DFT results

trigonal Cd$_3$SCl$_4$ in P3m1, trigonal was studied in HSE06, where its calculated band gap equals 3.0 eV.

tetragonal PtIrGd in P4$_1$22, tetragonal was studied in r²SCAN, where its calculated band gap equals 0.0 eV.

Within r²SCAN, CsO in Immm is found to have a calculated band gap of 2.1 eV.

rhombohedral CaSiO$_3$ in R-3c, rhombohedral (at the lattice parameters of CaCO$_3$) was studied in HSE06@PBE, where its calculated band gap equals 5.6 eV.

Ti2N2ICl in P21/m was studied in HSE06, where its calculated band gap equals 0.3 eV.

Within B3PW91, trigonal HfSSe in P3m1, trigonal ((0001) in-plane biaxial strain of +1%, no out-of-plane cell relaxation) is found to have a calculated band gap of 1.9 eV.

The (10-10) surface of CaMgS2 in R-3m (5.6 Å film) was studied in HSEsol, where its calculated band gap equals 3.0 eV.

Within HSE06, L-SbOF is found to have a calculated band gap of 4.2 eV.

Al2AsSb in R3m was studied in GW (G₀W₀@PBE), where its calculated band gap equals 1.3 eV.

double perovskite BiNaCs$_2$Cl$_6$ (at the lattice parameters of Cs$_2$AgBiCl$_6$) was studied in r²SCAN+rVV10, where its calculated band gap equals 4.2 eV. In the lab, unstrained BiNaCs2Cl6 (Fm-3m) shows an optical gap of 3.42 eV (UV-vis absorption).

rutile SnO$_2$ was studied in HSE06@PBE, where its calculated band gap equals 2.9 eV. Measurements on it find a band gap of 3.7 eV (rutile, 0 K).

tetragonal Cu$_2$Ag$_2$O$_3$ in I4$_1$/amd, tetragonal was studied in r²SCAN, where its calculated band gap equals 0.8 eV. Experimentally, Cu2Ag2O3 (I41/amd) has an optical gap of 2.2 eV (direct, RF sputtered film).

hexagonal K$_2$S$_2$ in P-62m, hexagonal was studied in HSE06, where its calculated band gap equals 2.6 eV.

Within HSE06, tetragonal Al$_2$AgLiS$_4$ in I-4, tetragonal is found to have a calculated band gap of 4.0 eV.

Within HSE06, kesterite-type ZnAg$_2$GeS$_4$ is found to have a calculated band gap of 2.2 eV. As measured, ZnAg2GeS4 (phase not stated) has a band gap of 2.5 eV (powder).

tetragonal Al$_2$CaSe$_4$ in I422, tetragonal was studied in DD-RSH-CAM with spin-orbit coupling, where its calculated band gap equals 4.3 eV.

Within an optimally tuned hybrid with spin-orbit coupling, Ac3SbSe3 in Cc is found to have a calculated band gap of 1.6 eV.

Within LDA, monoclinic ordered WNbSe$_{0.5}$Te$_{3.5}$ in Pm, monoclinic is found to have a calculated band gap of 0.0 eV.

Within DD-r²SCANH, monoclinic Na(HF)$_2$F·H$_2$O in Cc, monoclinic is found to have a calculated band gap of 12.3 eV.

BeSiN2 in P-6m2 was studied in PBE+D3(BJ), where its calculated band gap equals 0.0 eV.

Within MS2, trigonal ordered Mg$_{0.5}$Cd$_{0.5}$Se in P3m1, trigonal (at the lattice parameters of MgZnSe$_2$) is found to have a calculated band gap of 2.1 eV.

monoclinic CuInO in C2/c, monoclinic (at 10 GPa) was studied in r²SCAN, where its calculated band gap equals 0.0 eV.

Within HSE06, Pb2ThSi2O8 in R-3m is found to have a calculated band gap of 5.2 eV.

Within r²SCAN+rVV10, bct Sn in I4/mmm is found to have a calculated band gap of 0.0 eV. In the lab, Sn (α, Fd-3m) shows a band gap of 0.0 eV (300 K).